Simulation summary

We ran r2SCAN+rVV10 on Ga4BN4As (R3m, No. 160) (pressure: 2 GPa) and found that its volume per atom is 12.2 Å³ per atom.
We ran DFT-r2SCAN on La5Te7 (C2/m, No. 12) and found that its volume per atom is 37.2 Å³ per atom.
When MoAs2S (C2/m) is calculated with DFT-r2SCAN, the volume per atom is 20.1 Å³ per atom.
We ran DFT-r2SCAN on Ag5Zr3 (P4/mmm, No. 123) and found that its volume per atom is 19.5 Å³ per atom.
We ran DFT-HSE06 on La4AsSe7 (P-4m2, No. 115) and found that its volume per atom is 25.4 Å³ per atom.
We ran DFT-r2SCAN on Y10RuCd3 (P63/mmc) and found that its volume per atom is 28.4 Å³ per atom.
When ZrPd15Sn4 (P4/mmm) is calculated with DFT-r2SCAN, the volume per atom is 16.0 Å³ per atom.
We ran DFT-r2SCAN on Al2Mo3Nb3 (Pmm2, No. 25) and found that its volume per atom is 16.2 Å³ per atom.
We ran r2SCAN+SOC on GaAu2BaGe (I-4m2, No. 119) ((110) plane strained biaxially by -1.5%) and found that its volume per atom is 22.8 Å³ per atom.
When SnCdSTe (I-4m2, No. 119) is calculated with DFT-PBEsol, the volume per atom is 25.2 Å³ per atom.
We ran DFT-r2SCAN on CaTeO4 (Pbcn) and found that its volume per atom is 13.8 Å³ per atom. Measurements on CaTeO4 (Pna21) find a volume of 16.87 Å³/atom (293 K, diffraction).
When AlB4N5 (R3m, No. 160) (pressure: 20 GPa) is calculated with DFT-PBEsol, the volume per atom is 6.4 Å³ per atom.